Computed values

Task: estimate the r²SCAN result for hexagonal Al6Sc2Zr (P6/mmm).
Answer: formation energy per atom -0.5 eV atom⁻¹

Task: estimate the r²SCAN result for tetragonal AgBa4P (P4/mmm).
Answer: reflectivity for light of wavelength 450 nm 37 %, reflectivity for light of wavelength 550 nm 23 %, reflectivity for light of wavelength 633 nm 19 % and reflectivity for light of wavelength 650 nm 18 %

Q: What does r2SCAN+U give for MgZnNiF6 (P-31c)?
A: The rms thermal displacement of F atoms parallel to c at 298 K is 0.095 angstrom and the rms displacement of F perpendicular to c at 298 K is 0.090 angstrom.

Q: What does r2SCAN+rVV10 give for monoclinic F4O2Zn2 (C2/m)?
A: The energy above the hull (EAH) is 76 meV atom⁻¹, the cohesive energy is 3.48 eV atom⁻¹ and the volumetric mass density is 3.90 g cm⁻³.

Q: What does OFR2 give for NaSe (P63/mmc)?
A: The formation energy per atom is -0.9 eV atom⁻¹.
Measurements on it find a formation enthalpy of -193.9 kJ/mol (reaction calorimetry in liquid ammonia).

Task: estimate the r2SCAN+rVV10 with HSE06 band edges result for zirconium at the thulium position in orthorhombic CsTe3TmZn (Cmcm) (remark: 4f levels left out).
Answer: (+/0) thermodynamic transition level above the valence band edge 1.14 eV, (+/0) thermodynamic transition level below the conduction band edge 0.95 eV, (0/−) thermodynamic transition level above the valence band edge 1.86 eV and (0/−) thermodynamic transition level below the conduction band edge 0.23 eV

Task: estimate the r2SCAN+U result for monoclinic MoO6Sr2W (P21/c).
Answer: rms atomic displacement of strontium per Cartesian direction at 0 K 0.041 angstrom, rms atomic displacement of tungsten per Cartesian direction at 0 K 0.025 angstrom, rms atomic displacement of molybdenum per Cartesian direction at 0 K 0.030 angstrom and rms atomic displacement of oxygen per Cartesian direction at 0 K 0.058 angstrom

Q: What does r2SCAN+rVV10 shifted to the HSE06 gap give for KAg2PuCl6 (R-3)?
A: The zero-frequency electronic refractive index is 1.73, the high-frequency relative permittivity is 2.98, the refractive index at 589 nm is 1.75, the optical birefringence (λ → ∞) is 0.034, the birefringence Δn at 589 nm is 0.038 and the νd is 43.

Q: What does SCAN+rVV10 give for rhombohedral MgO4Sc2 (R3m)?
A: The directionally averaged hole effective mass (harmonic mean) is 2.649 m₀.

Task: estimate the r²SCAN result for a neutral niobium-on-indium antisite in tetragonal InNb3 (P4/mmm) (32-atom supercell).
Answer: average outward relaxation of the first-neighbor shell around the defect -0.027 angstrom and maximum change in position of a host atom 0.086 angstrom

Q: What does GGA-PBEsol give for Y2NiGa (P4/mmm)?
A: The basal-plane ρλ is 14.13 10⁻¹⁶ Ω m², the ρ0λ along c is 21.72 10⁻¹⁶ Ω m², the Poisson's ratio from the Hill-averaged bulk and shear moduli is 0.303, the longitudinal wave velocity of the polycrystalline aggregate is 4.542 km s⁻¹, the vt (polycrystal) is 2.414 km s⁻¹ and the Debye temperature (elastic) is 294.4 K.

Q: What does HSE give for monoclinic ClNbO8Pb2Se2 (P21)?
A: The lattice constant a is 8.871 angstrom, the cell parameter along the b axis is 5.447 angstrom, the lattice constant c is 10.885 angstrom and the unit-cell angle β is 113.14 degrees.

Task: estimate the r²SCAN result for tetragonal Al3Ni4Ti (P4/mmm).
Answer: volume per atom 12 A^3/atom

Task: estimate the r2SCAN+U result for orthorhombic F7Na2NiV (Imma) (remark: has imaginary modes).
Answer: lowest phonon frequency ω_min (imaginary shown as negative) -54 cm^-1, maximum phonon frequency 634 cm^-1 and highest long-wavelength LO phonon frequency ωLO 629 cm^-1

Q: What does r2SCAN+rVV10 give for zircosulfate (Zr(SO4)2·4H2O)?
A: The Vzz(Zr) is 6.26 ×10²¹ V/m², the asymmetry parameter η of the Zr EFG tensor is 0.54, the Zr quadrupolar coupling constant CQ (absolute value) is 26.6 MHz, the highest-frequency Zr NQR line is 7.60 MHz, the Vzz(S) is -1.59 ×10²¹ V/m² and the asymmetry parameter η of the S EFG tensor is 0.41.

Q: What does r²SCAN give for orthorhombic Al22Mo5 (Fdd2)?
A: The volume per atom is 15 A^3/atom.

Q: What does r²SCAN give for orthorhombic NiPtV (Pmmm)?
A: The reflectivity for light of wavelength 450 nm is 67 %, the reflectivity for light of wavelength 550 nm is 65 %, the reflectivity for light of wavelength 633 nm is 64 % and the reflectivity for light of wavelength 650 nm is 63 %.

Q: What does r²SCAN give for Sc2FeRh5B2 (P4/mbm)?
A: The Sc-3d N(EF) per eV per Sc atom is 0.24, the Fe-3d N(EF) per eV per Fe atom is 0.53, the Rh-4d N(EF) per eV per Rh atom is 0.21 and the B-2p N(EF) per eV per B atom is 0.14.

Q: What does r²SCAN give for orthorhombic Ba2In4IrRh (Amm2)?
A: The Fermi-level density of states g(EF) in the presence of SOC is 0.46 per eV per atom.

Task: estimate the r²SCAN result for monoclinic Pu (P21/m).
Answer: distance between nearest plutonium atoms 3.17 angstrom

Q: What does r2SCAN+U give for Na2CaPuO4 (P2/m)?
A: The energy above the hull (EAH) is 4 meV atom⁻¹ and the volumetric mass density is 5.83 g cm⁻³.

Q: What does PBEsol with the coupling to phonons give for Nb2MoSe (P4/nmm)?
A: The Sommerfeld constant γ is 12.32 mJ/(mol K²).

Task: estimate the r²SCAN result for tetragonal Ag3Al4Ba2Ga (P-4m2).
Answer: elastic constant C11 99.2 GPa, elastic constant C12 25.3 GPa, elastic constant C13 45.8 GPa, elastic constant C33 71.4 GPa, elastic constant C44 30.6 GPa and elastic constant C66 17.9 GPa

Task: estimate the r2SCAN with HSE06 band edges result for magnesium at the lithium position in monoclinic BLi3O3 (P21/c) (4e position (0.41, 0.57, 0.87), grown under conditions most conducive to this defect) (remark: further charges may be stable).
Answer: defect formation energy E^f for a mid-gap Fermi level 0.32 eV